First-principles data

- hexagonal Hf3AlB8 (P6/mmm, no. 191): PET-OMAD-S (machine-learned potential) average linear thermal expansion coefficient at room temperature 6.116 ppm/°C, Grüneisen parameter at room temperature 1.435, heat capacity at room temperature under constant pressure 198.8 J/(mol K), entropy at 298.15 K 174.4 J/(mol K)
- zinc-blende mercury(II) telluride (HgTe): PBEsol Grüneisen parameter at room temperature 0.603, heat capacity at room temperature under constant pressure 49.14 J/(mol K), entropy at 298.15 K 106.26 J/(mol K) [lab value: Grüneisen parameter -1.2 (zincblende, low-temperature limit, from thermal expansion), heat capacity 13.097 cal/(mol K) (298 K), standard entropy 27 cal/(mol K) (298 K)]
- α′-Ag3In (Pm-3m, no. 221): PET-OMAD-S (machine-learned potential) min. optical phonon freq. at Γ (imag. as negative) 89.87 cm^-1, average linear thermal expansion coefficient at room temperature 15.85 ppm/°C, Grüneisen parameter at room temperature 1.954, heat capacity at room temperature under constant pressure 100.48 J/(mol K), entropy at 298.15 K 182.20 J/(mol K) [lab value: Ag3In (alloy, P63/mmc): linear thermal expansion coefficient 18.63 10⁻⁶/K (343 to 523 K, thermomechanical analysis)]
- monoclinic RbWMo2S3 (Pm, no. 6): PBEsol, harmonic top-to-bottom frequency ratio of the lowest-lying gap in the PBEsol phonon spectrum (1 when there is no gap) 1.04, harmonic ZPVE at the GGA-PBEsol level 38.2 meV atom⁻¹, vibrational contribution to the entropy at T = 298 K from DFT-PBEsol 211.4 J/(mol K)
- tetragonal Th3Si2 (P4/mbm, no. 127): PBEsol, quasi-harmonic to first order, at constant pressure isobaric heat capacity Cp at room temperature (PBEsol) 121.5 J/(mol K)
- CaCu5-type YCu5 (P6/mmm, no. 191): PET-OMAD-S (machine-learned potential) min. optical phonon freq. at Γ (imag. as negative) 39.71 cm^-1, average linear thermal expansion coefficient at room temperature 12.62 ppm/°C, Grüneisen parameter at room temperature 1.548, heat capacity at room temperature under constant pressure 144.90 J/(mol K), entropy at 298.15 K 213.72 J/(mol K)
- tetragonal Ti2ZrC3 (I4/mmm, no. 139): PET-OMAD-S (machine-learned potential) min. optical phonon freq. at Γ (imag. as negative) 192.0 cm^-1, average linear thermal expansion coefficient at room temperature 6.393 ppm/°C, Grüneisen parameter at room temperature 1.650, heat capacity at room temperature under constant pressure 109.68 J/(mol K), entropy at 298.15 K 90.90 J/(mol K)
- rhombohedral Sr4SnW2O12 (R-3, no. 148): a learned potential, harmonic, on a structure that the potential relaxed and DFT didn't upper-to-lower edge frequency ratio of the lowest phonon band gap (machine-learning potential, 1 if no gap) 1.18, MLIP zero-point energy E_ZPE 62.3 meV atom⁻¹, MLIP vibrational entropy S_vib at 298 K 431 J/(mol K)
- Ag2GaTe2Br (I-4m2), element: Ag: a learned potential, harmonic, on a structure that the potential relaxed and DFT didn't upper-to-lower edge frequency ratio of the lowest phonon band gap (machine-learning potential, 1 if no gap) 1.12, MLIP zero-point energy E_ZPE 20.1 meV atom⁻¹, MLIP vibrational entropy S_vib at 298 K 284.4 J/(mol K), average vibrational frequency of Ag from a machine-learning potential 76 cm^-1, √⟨u²⟩ per Cartesian direction for Ag at T = 298 K (machine-learned force field) 0.224 Å
- hexagonal LiZnSb (P63mc), element: Sb: PBEsol, harmonic top-to-bottom frequency ratio of the lowest-lying gap in the PBEsol phonon spectrum (1 when there is no gap) 1, harmonic ZPVE at the GGA-PBEsol level 28.6 meV atom⁻¹, vibrational contribution to the entropy at T = 298 K from DFT-PBEsol 109.2 J/(mol K), isochoric heat capacity at T = 298 K from harmonic lattice dynamics (DFT-PBEsol) 70.8 J/(mol K), average Sb vibrational frequency (PBEsol) 111 cm^-1, 1D u_rms (Sb, 298 K, PBEsol) 0.114 Å
- tetragonal BaMg5Sb4 (I-4m2, no. 119), element: Ba: PBEsol, harmonic top-to-bottom frequency ratio of the lowest-lying gap in the PBEsol phonon spectrum (1 when there is no gap) 1.18, harmonic ZPVE at the GGA-PBEsol level 27.5 meV atom⁻¹, vibrational contribution to the entropy at T = 298 K from DFT-PBEsol 392 J/(mol K), average Ba vibrational frequency (PBEsol) 53 cm^-1, mean force constant of Ba (PBEsol) 26 N/m, 1D u_rms (Ba, 0 K, PBEsol) 0.0507 Å
- CsTlO2 (R-3m): PBEsol, quasi-harmonic to first order, at constant pressure, with the electrons' part, if any isobaric heat capacity Cp at room temperature (PBEsol) 94.4 J/(mol K)
- cubic Li2ScTl (Fm-3m, no. 225): PBEsol, harmonic, at constant volume isochoric heat capacity at T = 298 K from harmonic lattice dynamics (DFT-PBEsol) 86.8 J/(mol K)
- Hf3Nb2Ga3H (P63/mcm): a learned potential, quasi-harmonic to first order, at constant pressure, on a structure that the potential relaxed and DFT didn't molar heat capacity Cp at room temperature using a machine-learning force field 207.9 J/(mol K)
- tetragonal MoGeSi (I4mm, no. 107), element: Ge: r²SCAN, harmonic upper-to-lower edge frequency ratio of the lowest phonon band gap (r2SCAN, 1 if no gap) 1, E_ZPE (r2SCAN) 44.1 meV atom⁻¹, entropy of lattice vibrations at 298 K at the r2SCAN level 72.6 J/(mol K), Cv (r2SCAN, harmonic, T = 298 K) 66.6 J/(mol K), centroid of the Ge-projected phonon DOS calculated with r2SCAN 197 cm^-1, 1D u_rms(Ge) at 298 K (r2SCAN) 0.058 Å
- hexagonal lithium iodide (LiI) (P6_3mc, no. 186): PBEsol entropy at 298.15 K 82.70 J/(mol K) [lab value: LiI (Fm-3m): standard entropy 87 J/(mol K) (298 K)]
- AlB2-type hafnium diboride (HfB2): PET-OMAD-S (machine-learned potential) average linear thermal expansion coefficient at room temperature 4.865 ppm/°C, Grüneisen parameter at room temperature 1.149, heat capacity at room temperature under constant pressure 50.58 J/(mol K), entropy at 298.15 K 45.63 J/(mol K) [lab value: linear thermal expansion coefficient 5.7 10⁻⁶/K, heat capacity 49.44 J/(mol K) (295.76 K, zone-refined sample), standard entropy 10.2 cal/(mol K) (298 K)]
- monoclinic terbium(III) phosphate (TbPO4) (P2_1/c, no. 14): r²SCAN, quasi-harmonic to first order, at constant pressure, with the electrons' part, if any r2SCAN isobaric heat capacity at room temperature 100.8 J/(mol K) [lab value: TbPO4 (I41/amd): heat capacity 105.3 J/(mol K) (298.15 K, fit to adiabatic calorimetry)]
- cubic RhIrAl2 (Fm-3m, no. 225): r²SCAN, harmonic, at constant volume Cv (r2SCAN, harmonic, T = 298 K) 88.8 J/(mol K)
- rock-salt baria (BaO) (Fm-3m, no. 225): PBE average linear thermal expansion coefficient at room temperature 17.43 ppm/°C, Grüneisen parameter at room temperature 2.050, heat capacity at room temperature under constant pressure 48.72 J/(mol K), entropy at 298.15 K 75.06 J/(mol K) [lab value: linear thermal expansion coefficient 12.8 10⁻⁶/K, Grüneisen parameter 1.56, heat capacity 47.3 J/(mol K) (298.15 K), standard entropy 72 J/(mol K) (298.15 K)]
- hexagonal-diamond Ge (P63/mmc): PBEsol min. optical phonon freq. at Γ (imag. as negative) 45.79 cm^-1, average linear thermal expansion coefficient at room temperature 5.828 ppm/°C, linear thermal expansion coefficient perpendicular to the c axis at room temperature 5.691 ppm/°C, linear thermal expansivity along c at room temperature 6.102 ppm/°C, Grüneisen parameter at room temperature 0.709, heat capacity at room temperature under constant pressure 23.20 J/(mol K) [lab value: Ge (Fd-3m): linear thermal expansion coefficient 5.8 10⁻⁶/K (p-type), Grüneisen parameter 0.8 (298 K), heat capacity 22.5 J/(mol K) (historical 1886 measurement); Ge (diamond cubic, Fd-3m): linear thermal expansion coefficient 6 10⁻⁶/K (300 K); Ge (diamond, Fd-3m): linear thermal expansion coefficient 5.9 10⁻⁶/K]
- Heusler NbRu2Al, at 9 gigapascals: PBEsol min. optical phonon freq. at Γ (imag. as negative) 220.6 cm^-1, average linear thermal expansion coefficient at room temperature 5.099 ppm/°C, Grüneisen parameter at room temperature 1.657, heat capacity at room temperature under constant pressure 90.04 J/(mol K), entropy at 298.15 K 98.04 J/(mol K)
- W (Im-3m): PBEsol average linear thermal expansion coefficient at room temperature 4.392 ppm/°C, Grüneisen parameter at room temperature 1.694, heat capacity at room temperature under constant pressure 24.19 J/(mol K), entropy at 298.15 K 33.04 J/(mol K) [lab value: linear thermal expansion coefficient 4.6 10⁻⁶/K (bcc, 300 K), Grüneisen parameter 1.7 (298 K, thermal expansion), heat capacity 23.9 J/(mol K) (bcc, 273 K), standard entropy 7.8 cal/(mol K) (Na type (bcc), 298 K)]
- ilmenite CdSnO3 (R-3): PBEsol average linear thermal expansion coefficient at room temperature 7.433 ppm/°C, Grüneisen parameter at room temperature 1.219, heat capacity at room temperature under constant pressure 100.90 J/(mol K), entropy at 298.15 K 110.85 J/(mol K)